We ran r2SCAN+rVV10 on Li2InAlS4 (P-42m) and found that its mass density is 2.83 g/cc and its cohesive energy per atom is 4.03 eV/atom.
When CoAuF6 (P-1) is calculated with r2SCAN+U, the ΔH_f is -1.6 eV/atom.
We ran rev-vdW-DF2 on a sheet of HfSeTe (P3m1) (3 layers) and found that its energy of cleavage is 0.4 J m-2.
When TiFeSi (P-62m) is calculated with r²SCAN, the ΔH_f is -0.6 eV/atom.
We ran r2SCAN+rVV10 on Pa2CS3 (Ibam) and found that its calculated minimum direct band gap is 0.14 eV.
We ran PBEsol on FeTiSiO5 (Cc) and found that its mass density is 3.88 g/cc.
We ran MACE-MPA-0+D3(BJ) (machine-learned potential) on a 2D sheet of tetragonal bismuth oxychloride (P4/nmm) (2-layer stack) and found that its energy of cleavage is 0.4 J m-2.
When LiBGeS4 (I-4) is calculated with PBEsol, the mass density is 2.773 g/cc, the average nearest-neighbour interatomic distance is 2.036 Å, the a is 5.531 Å, the unit cell dimension c is 8.558 Å and the average distance from the S site to its first coordination shell is 1.920 Å.
We ran r2SCAN+rVV10 on RbBe2CN3 (Pmma) and found that its mass density is 2.72 g/cc, its energy above the convex hull of competing phases is 103 meV per atom and its cohesive energy per atom is 5.13 eV/atom.
When ordered PdTe0.5Se1.5 (P21) is calculated with HSEsol, the calculated band-gap energy is 0.0 eV.
We ran r2SCAN+U on Ni5O8 (C2/c) and found that its net magnetization is 0.3 μB/atom.
We ran r2SCAN+rVV10 on chalcopyrite MgSiAs2 (I-42d) and found that its atomic volume is 23 A^3/atom.
When Np2Rh2Sn (P4/mbm) is calculated with PBE, the mass density is 12.68 g/cc, the energy above the convex hull of competing phases is -14 meV per atom, the cohesive energy per atom is 5.36 eV/atom and the DOS at E_F is 2.15 per eV per atom.
When AlB2-type niobium diboride (P6/mmm) (-1% uniaxial deformation along [11-20]) is calculated with LDA, the N(E) within ~0.2 eV of E_F is 0.342 states/eV per atom and the Fermi-surface average of v_F is 8.237 10⁵ m/s.
When Mg5Rh6As6 (Im-3m) is calculated with PBEsol, quasi-harmonic to first order, the average linear thermal expansion coefficient at 300 K (PBEsol) is 11.0 10⁻⁶/K, the DFT-PBEsol average linear TEC in the range 300–1000 K is 11.7 10⁻⁶/K, the average Grüneisen parameter at 300 K (PBEsol) is 1.61 and the thermal pressure coefficient αK_T at 300 K (PBEsol) is 3.90 MPa/K.
We ran r²SCAN on TiIrP (Pnma) and found that its mass density is 10.84 g/cc, its energy above the convex hull of competing phases is -91 meV per atom, its cohesive energy per atom is 6.20 eV/atom and its DOS at E_F is 0.20 per eV per atom.
When Pd2CuAu (P3m1) (on the lattice of Pd2CuIn) is calculated with LDA (remark: doubtful), the N(E) within ~0.2 eV of E_F is 0.754 states/eV per atom.
When KSnSb (P63mc) is calculated with rev-vdW-DF2, the lowest zone-centre optic mode frequency (negative when imaginary) is 33.36 1/cm.
When LaRuGe (P4/nmm) is calculated with r2SCAN+rVV10, the mass density is 7.93 g/cc, the energy above the convex hull of competing phases is -19 meV per atom, the cohesive energy per atom is 5.74 eV/atom and the DOS at E_F is 0.79 per eV per atom.
When defect chalcopyrite HgIn2Te4 (I-4) is calculated with PBE, the mass density is 5.99 g/cc, the energy above the convex hull of competing phases is -22 meV per atom and the cohesive energy per atom is 2.37 eV/atom. In the lab, it shows a density of 6.3 g/cm³ (defect chalcopyrite (uncertain)).
We ran r2SCAN+rVV10 on CsRbO (C2/m) and found that its ΔH_f is -1.1 eV/atom.
When B6Sb5As (Cm) is calculated with PET-OMAD-S (machine-learned potential), the ΔH_f is 0.3 eV/atom.
When Tl3AgTe2 (P21/c) is calculated with r2SCAN+rVV10, the static dielectric constant ε_0 is 35.
We ran LAK on germanium (Ge) (Ia-3) and found that its N(E) within ~0.2 eV of E_F is 0.076 states/eV per atom.
When a sheet of PtSSe is calculated with PBE (remark: doubtful), the ionisation energy is 6.3 eV.
When hcp Tc (P63/mmc) is calculated with PET-OMAD-S (machine-learned potential), the bulk modulus is 276 GPa. As measured, it has a bulk modulus of 288 GPa (X-ray diffraction in a diamond anvil cell to 67 GPa).
We ran r²SCAN on strontium aluminate (SrAl2O4) (Pnma) and found that its mass density is 4.80 g/cc, its energy above the convex hull of competing phases is 162 meV per atom and its cohesive energy per atom is 6.07 eV/atom.
When MgPdBi (F-43m) is calculated with PET-OMAD-S (machine-learned potential) (remark: without LO-TO splitting), the highest Γ-point phonon frequency is 203 1/cm.
When KAlTe2 (I4/mcm) is calculated with G0W0 with spin-orbit coupling, the calculated band-gap energy is 2.9 eV.
We ran r²SCAN on FeNiBe4 (P4/mmm) (no spin) and found that its mass density is 4.95 g/cc, its cohesive energy per atom is 4.20 eV/atom and its DOS at E_F is 0.71 per eV per atom.
We ran r²SCAN on Na24BeTe7F12 (Amm2) and found that its mass density is 3.39 g/cc, its energy above the convex hull of competing phases is 4 meV per atom and its cohesive energy per atom is 3.40 eV/atom.
When hübnerite (manganese tungstate) is calculated with r2SCAN+U, the mass density is 7.23 g/cc and the energy above the convex hull of competing phases is -96 meV per atom. Experiment gives MnWO4 (P2/c) a density of 7.12 g/cm³ (huebnerite, specific gravity).